DFT results

- Pt5GaP (P4/mmm): PBEsol lowest zone-center optical phonon frequency (negative if imaginary) 61.22 1/cm
- Pm-3m Pd3Sn(110) on Fm-3m CrN(100): r2SCAN+rVV10 shortest film–substrate distance 2.12 Å, interface dipole (ID) 0.61 eV
- tetragonal bismuth palladium oxide (Bi2PdO4) (P4/ncc), (111) face, top layer half a plane of Bi, then O, O, BiPdO, O, half a plane of Bi and O: r2SCAN surface formation energy 0.65 J/m2
- orthorhombic intermetallic Ta4Ir5Al (Pmmm): r2SCAN (remark: metallic, and in good metals electrons carry most of the heat) Pugh's ductility index (B/G) 2.57, vl 4.86 km s⁻¹, shear wave velocity 2.46 km s⁻¹, mean acoustic wave velocity 2.76 km s⁻¹, Debye temp. 329 K, κL,min 0.87 W/(m·K)
- rhombohedral intermetallic AgCuZn2(11-20) (R-3m), 5.5 Å slab: vdW-DF-C09 E_vac − EF 4.16 eV
- tetragonal calcium nickel indium germanide (Ca2Ni4InGe3) (P-4m2): r2SCAN plasma frequency 4.47 eV, rms Fermi velocity ⟨v_F²⟩^(1/2) 4.66 ×10⁵ m/s, ρλ 11.9 ×10⁻¹⁶ Ω m², minimum plasma energy ħω_p 3.62 eV, largest principal plasma frequency 4.85 eV, best-axis ρλ 9.80 ×10⁻¹⁶ Ω m²
- tetragonal Sr3Pd2B2ON2(110) (I4/mmm): r2SCAN+rVV10 surface formation energy 0.96 J/m2
- tetragonal intermetallic Zr4RhCu (I422): r2SCAN Zr 4d PDOS at EF (states/eV/Zr atom) 1.18, Rh 4d PDOS at EF (states/eV/Rh atom) 0.34, Cu 3d PDOS at EF (states/eV/Cu atom) 0.12
- monoclinic C12H12Cl4Cu2N6 (C2/c): r2SCAN+rVV10 hydrostatic pressure coefficient of the energy gap -23.6 meV/GPa, theoretical slope of Eg versus the natural logarithm of volume 0.24 eV, theoretical derivative of the smallest direct gap with respect to ln V 0.13 eV, log-log slope of magnetic moment versus volume 0.04, hydrostatic bulk modulus 10.1 GPa
- cubic strontium gold antimonide (Sr2AuSb) (Fm-3m): r2SCAN + spin-orbit coupling (remark: The undoped crystal's own electrons and holes change the coefficient by 10 μV/K or more up to 10¹⁸ per cm³ at 600 K and up to 10¹⁹ at 900 K, and the second set's often at heavier doping and lower temperature too. Those values hang on the gap, and on giving electrons and holes the same relaxation time. r2SCAN usually makes a gap too narrow. HSE06 gives these bands a gap of 0.70 eV) Seebeck coefficient α at 600 K without doping 67 μV K⁻¹, Seebeck coefficient α at 900 K without doping 52 μV K⁻¹
- AgMg(110)/ZrO2(111) (baddeleyite type): r2SCAN+rVV10 with HSE06 band edges electron injection barrier 0.84 eV
- orthorhombic intermetallic Ir2CuZn3 (Cmmm): r2SCAN distance between the nearest iridium and zinc atoms 2.52 Å, distance between the nearest copper and zinc atoms 2.58 Å
- BaSnO3/SrxPb1−xHfO3 (x = 0.5) heterojunction on a (001) Sr0.5Pb0.5HfO3 substrate: a dielectric-dependent hybrid + spin-orbit coupling ΔEv (BaSnO3 relative to Sr0.5Pb0.5HfO3) -1.280 eV, theoretical bandgap of BaSnO3 3.194 eV, theoretical bandgap of Sr0.5Pb0.5HfO3 4.271 eV
- rhombohedral strontium zirconium oxide (Sr2Zr7O16) (R-3), F in an interstitial position: r2SCAN, against HSE06's band edges donor level below the CBM 3.92 eV, defect acceptor level above the valence band edge 1.75 eV, ionization energy of the deepest defect level, measured from the nearer band edge 1.75 eV
- monoclinic nickel germanide (Ni5Ge) (C2/m), ε_biax = +2% in the (100) plane, all other strains zero: r2SCAN nearest-neighbor distance averaged over all atoms 2.465 Å, smallest first-neighbour distance of nickel 2.457 Å, longest Ni–neighbour distance in the first coordination sphere 2.568 Å
- cubic Na (Im-3m): r2SCAN lightness (L*) 98, CIELAB red-green coordinate a* 0.00, b* (CIELAB color) 1, C* 1
- LaLuAl2O6 (P-3m1), at 20 GPa: DD-RSH-CAM theoretical Eg (direct) 7.419 eV
- tetragonal intermetallic Co3Ga(100) (I4/mmm), 3.6 Å slab: HSE06 (remark: doubtful: it includes the strain energy of another functional's geometry) surface formation energy 1.55 J/m2
- LiCa2NpN4 (I4/mmm): r2SCAN energy offset between the first and second valence bands 0.67 eV
- CuAu(101) on WO2(111) (tugarinovite structure): r2SCAN+rVV10 work of separation 1.50 J/m2, W_adh (upper limit 2 × metal surface energy) 1.50 J/m2, equilibrium wetting angle θeq 86 °, interfacial separation 1.99 Å
- monoclinic Cu2Al2SeS3 (C2): r2SCAN net magnetization 0.00 μ_B/atom
- monoclinic hafnium zirconium nitride (Hf3ZrN2) (C2/m): r2SCAN real permittivity ε′ at 633 nm 5.7, optical dielectric constant (imaginary part, 633 nm) 14
- Cs2TiI5 (I4mm): r2SCAN+U+rVV10 shifted to the HSE06 gap index of refraction at 589 nm for light polarized perpendicular to the c-axis 1.98, n (E ∥ c, λ = 589 nm) 1.99
- 3R-MoSe2, -2% axial strain in the [0001] direction: HSE06+D3 volume per atom 19.8 Å³ per atom
- Au–ZnSe(110) interface: r2SCAN areal energy density of the interface 0.911 J/m2
- tetragonal Mg5SeS4 (I4/mmm), S self-interstitial, under the most favorable growth conditions for the defect: r2SCAN with HSE06 band edges defect formation energy at the valence band maximum (q = +2) 1.58 eV, defect formation energy at the valence band maximum (q = +1) 1.81 eV, defect formation energy at the valence band maximum (q = 0) 2.62 eV, defect formation energy at the valence band maximum (q = -1) 6.38 eV, defect formation energy at the valence band maximum (q = -2) 9.77 eV
- orthorhombic LaAsS3(100) (Pna2_1), top layer S (out of AsS), then As (out of AsS), La, S, S, S, S, La, AsS, AsS and La, from the bulk band edges: HSE06 E_vac − E_CBM 3.43 eV
- rhombohedral intermetallic Ba6RhPt2Au (R3): r2SCAN (ρλ)_max (worst transport axis) 49.8 ×10⁻¹⁶ Ω m², spin polarisation of the current -18 %
- Ca3Pt (Pnma): r2SCAN DOS at the Fermi level 0.56 per eV per atom
- FeCo2 (I4/mmm): r2SCAN max. atomic moment 2.99 μB, net magnetization 2.27 T, abs(P(EF)) 57 %, energy change from FM to the most stable non-FM ordering 239 meV per magnetic atom
- orthorhombic Ag2HgSeCl2 (Cmc2_1): r2SCAN+rVV10 average Ag Bader charge 0.53 e, average Hg Bader charge 0.50 e, average Se Bader charge -0.32 e, average Cl Bader charge -0.62 e
- orthorhombic C8H10Li4O13 (C222_1): r2SCAN+rVV10 volume per atom 8.9 Å³ per atom; vs expt.: volume = 9.24 Å³/atom (120 K, diffraction)